First-principles data

Within PET-OMAD-S (machine-learned potential), PtCu<sub>3</sub> [Cmmm, orthorhombic] is found to have a minimum optical phonon frequency ω<sub>min</sub> at the Γ point (imaginary modes negative) of 80.92 cm-1, a directionally averaged linear coefficient of thermal expansion (CTE) at 300 K of 12.52 ppm/K, a Grüneisen parameter at 300 K of 2.151, a heat capacity C<sub>p</sub> at 300 K of 97.24 J/(mol K) and a third-law entropy at 298.15 K of 139.76 J/(mol K).
Sr3Se2Te [P-3m1] was studied in r²SCAN, where its minimum optical phonon frequency ω<sub>min</sub> at the Γ point (imaginary modes negative) equals 70.89 cm-1, its directionally averaged linear coefficient of thermal expansion (CTE) at 300 K equals 14.24 ppm/K, its linear thermal expansivity normal to the c-axis at 300 K equals 14.55 ppm/K, its c-axis coefficient of thermal expansion (CTE) at 300 K equals 13.61 ppm/K, its Grüneisen parameter at 300 K equals 1.435 and its heat capacity C<sub>p</sub> at 300 K equals 148.68 J/(mol K).
AuPO<sub>4</sub> [C2/c, monoclinic] was studied in r²SCAN, where its minimum optical phonon frequency ω<sub>min</sub> at the Γ point (imaginary modes negative) equals 97.01 cm-1, its Grüneisen parameter at 300 K equals 0.231, its heat capacity C<sub>p</sub> at 300 K equals 97.80 J/(mol K) and its third-law entropy at 298.15 K equals 105.72 J/(mol K).
Pd<sub>2</sub>AuIn [P4/mmm, tetragonal] was studied in r²SCAN, where its minimum optical phonon frequency ω<sub>min</sub> at the Γ point (imaginary modes negative) equals 95.56 cm-1, its directionally averaged linear coefficient of thermal expansion (CTE) at 300 K equals 14.01 ppm/K, its Grüneisen parameter at 300 K equals 2.683, its heat capacity C<sub>p</sub> at 300 K equals 100.76 J/(mol K) and its third-law entropy at 298.15 K equals 165.44 J/(mol K).
Within r²SCAN, VAl [Cmmm] is found to have a minimum optical phonon frequency ω<sub>min</sub> at the Γ point (imaginary modes negative) of 236.1 cm-1, a directionally averaged linear coefficient of thermal expansion (CTE) at 300 K of 8.390 ppm/K, a Grüneisen parameter at 300 K of 1.489, a heat capacity C<sub>p</sub> at 300 K of 44.64 J/(mol K) and a third-law entropy at 298.15 K of 44.34 J/(mol K).
BaSrSi [Pnma] was studied in r²SCAN, where its minimum optical phonon frequency ω<sub>min</sub> at the Γ point (imaginary modes negative) equals 44.62 cm-1, its directionally averaged linear coefficient of thermal expansion (CTE) at 300 K equals 15.80 ppm/K, its Grüneisen parameter at 300 K equals 1.243, its heat capacity C<sub>p</sub> at 300 K equals 73.83 J/(mol K) and its third-law entropy at 298.15 K equals 131.19 J/(mol K).
YB<sub>2</sub>C<sub>2</sub> [I4/mcm, tetragonal] was studied in GGA-PBEsol, where its minimum optical phonon frequency ω<sub>min</sub> at the Γ point (imaginary modes negative) equals 162.7 cm-1, its directionally averaged linear coefficient of thermal expansion (CTE) at 300 K equals 6.089 ppm/K, its Grüneisen parameter at 300 K equals 1.225, its heat capacity C<sub>p</sub> at 300 K equals 72.20 J/(mol K) and its third-law entropy at 298.15 K equals 61.60 J/(mol K).
Within r²SCAN, Lu<sub>2</sub>C<sub>3</sub>N<sub>6</sub> [C2/m, monoclinic] is found to have a minimum optical phonon frequency ω<sub>min</sub> at the Γ point (imaginary modes negative) of 98.48 cm-1, a directionally averaged linear coefficient of thermal expansion (CTE) at 300 K of 8.270 ppm/K, a Grüneisen parameter at 300 K of 1.166, a heat capacity C<sub>p</sub> at 300 K of 179.9 J/(mol K) and a third-law entropy at 298.15 K of 189.8 J/(mol K).
WAlO<sub>4</sub> [P2<sub>1</sub>/c, monoclinic] was studied in PET-OMAD-S (machine-learned potential), where its minimum optical phonon frequency ω<sub>min</sub> at the Γ point (imaginary modes negative) equals 114.9 cm-1, its directionally averaged linear coefficient of thermal expansion (CTE) at 300 K equals 4.542 ppm/K, its Grüneisen parameter at 300 K equals 1.031, its heat capacity C<sub>p</sub> at 300 K equals 109.38 J/(mol K) and its third-law entropy at 298.15 K equals 94.50 J/(mol K).
Within GGA-PBEsol, Ti<sub>3</sub>CN<sub>2</sub> [I4/mmm, tetragonal] is found to have a minimum optical phonon frequency ω<sub>min</sub> at the Γ point (imaginary modes negative) of 241.1 cm-1, a directionally averaged linear coefficient of thermal expansion (CTE) at 300 K of 6.269 ppm/K, a Grüneisen parameter at 300 K of 1.726, a heat capacity C<sub>p</sub> at 300 K of 108.78 J/(mol K) and a third-law entropy at 298.15 K of 84.60 J/(mol K).
Within GGA-PBEsol, CaCd<sub>2</sub>La [Fm-3m, cubic] is found to have a minimum optical phonon frequency ω<sub>min</sub> at the Γ point (imaginary modes negative) of 72.73 cm-1, a directionally averaged linear coefficient of thermal expansion (CTE) at 300 K of 14.96 ppm/K, a Grüneisen parameter at 300 K of 1.375, a heat capacity C<sub>p</sub> at 300 K of 101.52 J/(mol K) and a third-law entropy at 298.15 K of 188.28 J/(mol K).
Within GGA-PBEsol, Cu<sub>2</sub>InScO<sub>4</sub> [P2/m, monoclinic] is found to have a minimum optical phonon frequency ω<sub>min</sub> at the Γ point (imaginary modes negative) of 39.65 cm-1, a directionally averaged linear coefficient of thermal expansion (CTE) at 300 K of 2.716 ppm/K, a Grüneisen parameter at 300 K of 0.420, a heat capacity C<sub>p</sub> at 300 K of 160.64 J/(mol K) and a third-law entropy at 298.15 K of 190.16 J/(mol K).
Sc<sub>5</sub>YN<sub>6</sub> [P-3m1, trigonal] was studied in PET-OMAD-S (machine-learned potential), where its minimum optical phonon frequency ω<sub>min</sub> at the Γ point (imaginary modes negative) equals 103.3 cm-1, its directionally averaged linear coefficient of thermal expansion (CTE) at 300 K equals 8.352 ppm/K, its Grüneisen parameter at 300 K equals 1.778, its heat capacity C<sub>p</sub> at 300 K equals 234.1 J/(mol K) and its third-law entropy at 298.15 K equals 203.4 J/(mol K).
ordered Sn<sub>0.5</sub>Si<sub>0.5</sub>PbO<sub>4</sub> [Cmmm, orthorhombic] was studied in PET-OMAD-S (machine-learned potential), where its minimum optical phonon frequency ω<sub>min</sub> at the Γ point (imaginary modes negative) equals 60.35 cm-1, its directionally averaged linear coefficient of thermal expansion (CTE) at 300 K equals 5.257 ppm/K, its Grüneisen parameter at 300 K equals 0.989, its heat capacity C<sub>p</sub> at 300 K equals 114.72 J/(mol K) and its third-law entropy at 298.15 K equals 120.00 J/(mol K).
Within GGA-PBEsol, half-Heusler LiAlGe is found to have a minimum optical phonon frequency ω<sub>min</sub> at the Γ point (imaginary modes negative) of 292.5 cm-1, a directionally averaged linear coefficient of thermal expansion (CTE) at 300 K of 13.73 ppm/K, a Grüneisen parameter at 300 K of 1.196, a heat capacity C<sub>p</sub> at 300 K of 66.72 J/(mol K) and a third-law entropy at 298.15 K of 73.29 J/(mol K).
Within r²SCAN, Sc<sub>2</sub>BiSbO<sub>8</sub> [Cmmm, orthorhombic] is found to have a minimum optical phonon frequency ω<sub>min</sub> at the Γ point (imaginary modes negative) of 111.7 cm-1, a directionally averaged linear coefficient of thermal expansion (CTE) at 300 K of 3.997 ppm/K, a Grüneisen parameter at 300 K of 0.835, a heat capacity C<sub>p</sub> at 300 K of 226.2 J/(mol K) and a third-law entropy at 298.15 K of 210.0 J/(mol K).
NbAl [P2<sub>1</sub>/m, monoclinic] was studied in r²SCAN, where its minimum optical phonon frequency ω<sub>min</sub> at the Γ point (imaginary modes negative) equals 162.6 cm-1, its directionally averaged linear coefficient of thermal expansion (CTE) at 300 K equals 7.206 ppm/K, its Grüneisen parameter at 300 K equals 1.442, its heat capacity C<sub>p</sub> at 300 K equals 45.90 J/(mol K) and its third-law entropy at 298.15 K equals 51.88 J/(mol K).
Hf<sub>3</sub>SiO<sub>8</sub> [P-43m, cubic] was studied in PET-OMAD-S (machine-learned potential), where its minimum optical phonon frequency ω<sub>min</sub> at the Γ point (imaginary modes negative) equals 99.77 cm-1, its directionally averaged linear coefficient of thermal expansion (CTE) at 300 K equals 5.911 ppm/K, its Grüneisen parameter at 300 K equals 1.507, its heat capacity C<sub>p</sub> at 300 K equals 215.2 J/(mol K) and its third-law entropy at 298.15 K equals 202.3 J/(mol K).
orthorhombic InS [Pnnm] was studied in PET-OMAD-S (machine-learned potential), where its minimum optical phonon frequency ω<sub>min</sub> at the Γ point (imaginary modes negative) equals 36.95 cm-1, its directionally averaged linear coefficient of thermal expansion (CTE) at 300 K equals 16.99 ppm/K, its Grüneisen parameter at 300 K equals 0.728, its heat capacity C<sub>p</sub> at 300 K equals 47.10 J/(mol K) and its third-law entropy at 298.15 K equals 71.12 J/(mol K). In the lab, it shows a heat capacity of 11.502 cal/(mol K) (298 K) and a standard entropy of 67 J/(mol K) (298.15 K).
MgScNO [P4/mmm, tetragonal] was studied in r²SCAN, where its minimum optical phonon frequency ω<sub>min</sub> at the Γ point (imaginary modes negative) equals 254.4 cm-1, its directionally averaged linear coefficient of thermal expansion (CTE) at 300 K equals 9.001 ppm/K, its linear thermal expansivity normal to the c-axis at 300 K equals 10.03 ppm/K, its c-axis coefficient of thermal expansion (CTE) at 300 K equals 6.944 ppm/K, its Grüneisen parameter at 300 K equals 1.726 and its heat capacity C<sub>p</sub> at 300 K equals 76.64 J/(mol K).
NbPd<sub>2</sub> [Immm, orthorhombic] was studied in GGA-PBEsol, where its minimum optical phonon frequency ω<sub>min</sub> at the Γ point (imaginary modes negative) equals 137.2 cm-1, its directionally averaged linear coefficient of thermal expansion (CTE) at 300 K equals 8.723 ppm/K, its Grüneisen parameter at 300 K equals 2.204, its heat capacity C<sub>p</sub> at 300 K equals 73.71 J/(mol K) and its third-law entropy at 298.15 K equals 101.76 J/(mol K).
Within r²SCAN, MgO [P4<sub>2</sub>/mnm, tetragonal] is found to have a minimum optical phonon frequency ω<sub>min</sub> at the Γ point (imaginary modes negative) of 127.7 cm-1, a directionally averaged linear coefficient of thermal expansion (CTE) at 300 K of 4.704 ppm/K, a Grüneisen parameter at 300 K of 0.681, a heat capacity C<sub>p</sub> at 300 K of 35.90 J/(mol K) and a third-law entropy at 298.15 K of 29.06 J/(mol K). Experimentally, MgO (Fm-3m) has a linear thermal expansion coefficient of 11 10⁻⁶/K (polycrystal, 293 K). Experimentally, MgO (periclase, Fm-3m) has a heat capacity of 8.94 cal/(mol K) (298 K) and a standard entropy of 26.94 J/(mol K) (298 K). Experimentally, MgO (rock salt, Fm-3m) has a Grüneisen parameter of 1.515 (293 K).
Within GGA-PBEsol, RhPS [P2<sub>1</sub>3, cubic] is found to have a minimum optical phonon frequency ω<sub>min</sub> at the Γ point (imaginary modes negative) of 167.7 cm-1, a directionally averaged linear coefficient of thermal expansion (CTE) at 300 K of 5.666 ppm/K, a Grüneisen parameter at 300 K of 1.359, a heat capacity C<sub>p</sub> at 300 K of 62.25 J/(mol K) and a third-law entropy at 298.15 K of 57.63 J/(mol K).
B<sub>2</sub>AsP [P-4m2, tetragonal] was studied in PET-OMAD-S (machine-learned potential), where its minimum optical phonon frequency ω<sub>min</sub> at the Γ point (imaginary modes negative) equals 229.8 cm-1, its directionally averaged linear coefficient of thermal expansion (CTE) at 300 K equals 3.279 ppm/K, its linear thermal expansivity normal to the c-axis at 300 K equals 3.102 ppm/K, its c-axis coefficient of thermal expansion (CTE) at 300 K equals 3.633 ppm/K, its Grüneisen parameter at 300 K equals 0.659 and its heat capacity C<sub>p</sub> at 300 K equals 65.44 J/(mol K).